First-principles data

| crystal | space group | case | measured | method | remark | result |
|---|---|---|---|---|---|---|
| Al₃CoY₁₀ | No. 194 | - | - | r²SCAN | - | occupation n_4d per Y atom 2.0; mean energy of the filled yttrium 4d states measured from the Fermi level -1.26 eV; occupation n_3d per Co atom 7.9; mean energy of the filled cobalt 3d states measured from the Fermi level -1.71 eV; occupation n_3p per Al atom 2.4; mean energy of the filled aluminum 3p states measured from the Fermi level -1.83 eV |
| Mg₄Mn₃NiO₈ | No. 21 | - | - | HSE06 | - | E_f -2.27 eV atom⁻¹ |
| hexagonal GeMn₃ | No. 194 | - | bulk modulus = 65.9 GPa (hexagonal kagome, antiferromagnetic, single crystal, 300 K, resonant ultrasound spectroscopy) | r²SCAN | - | bulk modulus B 70 GPa |
| Ga₄LaTi₂ | No. 139 | - | - | r²SCAN | - | product of resistivity and electron mean free path along the least favourable axis 26.4 ×10⁻¹⁶ Ω m² |
| rock-salt barium monotelluride | No. 225 | - | a = 7.001 Å (NaCl type, 298 K), density = 5.13 g/cm³ (298 K) | r²SCAN | - | a-axis lattice constant 7.062 angstrom; mass density 4.997 g/cc; average nearest-neighbor distance ⟨dNN⟩ 3.531 angstrom; average distance from Te to its 6 nearest neighbors 3.531 angstrom |
| In₃Sc₃Se₈Zr | No. 166 | - | - | r2SCAN+rVV10 | - | E_f -1.41 eV atom⁻¹ |
| Al₃YZn₂ | No. 191 | - | - | HSEsol | - | average DOS within approximately ±0.2 eV of the Fermi level 0.336 states/eV per atom |
| As₂S₁.₅Se₁.₅ | No. 14 | random mixed crystal | undoped As2S1.5Se1.5 (amorphous): optical gap = 2.0 eV | HSE06 | - | calculated Eg 2.28 eV |
| Eu₁₁Sb₁₂Zn₆ | No. 12 | - | - | r2SCAN+rVV10 | - | mass density 7.09 g/cc; formation energy with respect to competing phases 0 meV per atom; cohesive energy (E_coh) 3.39 eV atom⁻¹; density of states at the Fermi energy 0.17 per eV per atom |
| α-BaO₈P₂Ti | - | electrons in the conduction band | - | HSE06+SOC | - | peak τ-scaled power factor σS²/τ at room temperature 17 ×10¹⁰ W/(m K² s); peak τ-scaled power factor σS²/τ at 600 K 21 ×10¹⁰ W/(m K² s); peak τ-scaled power factor σS²/τ at 900 K 22 ×10¹⁰ W/(m K² s) |
| FeCoRh | I4mm | - | - | r2SCAN+SOC | - | magneto-crystalline anisotropy energy density K_MCA -1.04 MJ/m³; magnetocrystalline anisotropy energy -0.12 meV per magnetic atom; spin contribution to the magnetization 1.86 T |
| RbSbSeTe | R3m | - | - | HSE06 | - | mass density 5.066 g/cc; average nearest-neighbor distance ⟨dNN⟩ 3.083 angstrom; a-axis lattice constant 4.347 angstrom; unit-cell parameter c 24.87 angstrom; average nearest-neighbor distance at the 6-coordinate Rb site 3.559 angstrom |
| CuAsP | P21/c | - | - | HSE06 | - | calculated min. direct gap 1.42 eV; calculated SOC-corrected band gap 1.27 eV |
| CrO₄Sr₂ | No. 11 | - | - | r2SCAN+U | - | E_hull 86 meV per atom; mass density 4.56 g/cc |
| MgAu2Ga | P63/mmc | (10-10) surface, 11.4 Å film | - | LDA | doubtful: it includes the strain energy of another functional's geometry | surface formation energy 1.68 J/m2 |
| Pt2Te | P63/mmc | (0001) surface, 4.3 Å film | - | r²SCAN | - | calculated Eg 0.00 eV |
| PSc₆Sn₂ | No. 189 | - | - | r²SCAN | - | product of resistivity and electron mean free path along the least favourable axis 36.3 ×10⁻¹⁶ Ω m²; charge-current spin polarization Pj 34 % |
| In₃S₄ | No. 141 | Ni dopant on an In site (NiIn) (6-fold site), 1-in-12 replacement | - | r²SCAN | doubtful | ΔE_sub -0.57 eV |
| GaNa₃S₃ | No. 14 | - | - | r²SCAN | - | CBM shift per unit temperature at room temperature excluding lattice expansion -0.53 meV/K; CBM ZPR (fixed lattice) -110 meV; CBM renormalization at room temperature without thermal expansion -220 meV |
| Ti2ZnGa | I4/mmm | on the lattice of Ti2ZnSn | - | LAK | - | calculated Eg 0.00 eV |
| Ga₂O₅Si | No. 58 | - | - | HSE06 | - | bulk modulus K at the HSE06 level 140.5 GPa; G_HSE06 72 GPa; E (HSE06) 185 GPa |
| zinc-blende ZnS | - | sulfur divacancy (VS–VS) | - | r²SCAN | - | binding energy (energy cost of separating the pair) for v_{S}•• + v_{S}•• → (v_{S}-v_{S})•••• -1.60 eV; binding energy (energy cost of separating the pair) for v_{S}× + v_{S}•• → (v_{S}-v_{S})•• 0.42 eV; binding energy (energy cost of separating the pair) for v_{S}× + v_{S}× → (v_{S}-v_{S})× 0.39 eV; binding energy (energy cost of separating the pair) for v_{S}′ + v_{S}′ → (v_{S}-v_{S})′′ 0.78 eV |
| CaCoIn₄ | No. 51 | - | - | r²SCAN | metallic, and in good metals electrons carry most of the heat | B/G 1.51; longitudinal wave velocity 3.93 km s⁻¹; vt 2.33 km s⁻¹; average sound velocity 2.58 km s⁻¹; ΘD 274 K; κL,min 0.61 W m⁻¹ K⁻¹ |
| CaZn2Sb2 | P-3m1 | Li on Zn's site, in the growth that favours it most | - | r2SCAN+rVV10 with HSE06 band edges | Its formation energy is below zero at every Fermi level, so either the crystal takes up this defect in bulk, or a competing phase that would limit it isn't listed | defect formation energy at the valence band maximum (q = 0) -0.13 eV; defect formation energy at the valence band maximum (q = -1) -0.12 eV |
| Al₃Sc(111) deposited on MoSi₂(101) | - | - | - | r2SCAN+rVV10 | - | W_sep 2.77 J/m2; effective work of adhesion min(W_sep, 2γ_metal) 2.77 J/m2; angle of contact 33 deg; equilibrium interfacial distance d0 1.92 angstrom |
| Chevrel phase CeMo₆S₈ | - | - | - | r²SCAN | - | ⟨q_Bader⟩(Ce) 1.94 e; ⟨q_Bader⟩(Mo) 0.99 e; ⟨q_Bader⟩(S) -0.98 e |
| Cu₃Fe | No. 123 | - | - | r²SCAN | - | reflectivity (450 nm) 57 %; reflectivity (550 nm) 67 %; reflectivity (633 nm) 66 %; reflectivity (650 nm) 67 % |
| fcc Pt(111)/rock-salt LaBi(100) | - | - | - | r2SCAN+rVV10 | - | W_sep 2.70 J/m2; shortest film–substrate distance 2.77 angstrom; contact potential difference V_CPD 2.04 eV |
| Cu₂La₅ | No. 15 | - | - | r²SCAN | - | E_f -0.07 eV atom⁻¹ |
| GeSi₃ | No. 115 | - | - | r²SCAN | - | average linear thermal expansion coefficient at 100 K 0.3 10⁻⁶/K; average linear thermal expansion coefficient at 200 K 2.5 10⁻⁶/K; average linear thermal expansion coefficient at room temperature 3.7 10⁻⁶/K; average linear thermal expansion coefficient at 400 K 4.2 10⁻⁶/K; average linear thermal expansion coefficient at 500 K 4.5 10⁻⁶/K; average linear thermal expansion coefficient at 700 K 4.8 10⁻⁶/K |
| CoPd₃Sb₄Sc₄ | No. 215 | - | - | r²SCAN | the magnetic order is undecided | magnetic moment 0.03 μB per atom |
| BaGaNdO₄ | No. 19 | La dopant on a Ba site (LaBa) | - | HSE06 | 4f levels left out | E(+/-) - E_VBM 4.45 eV; E_CBM - E(+/-) 1.03 eV |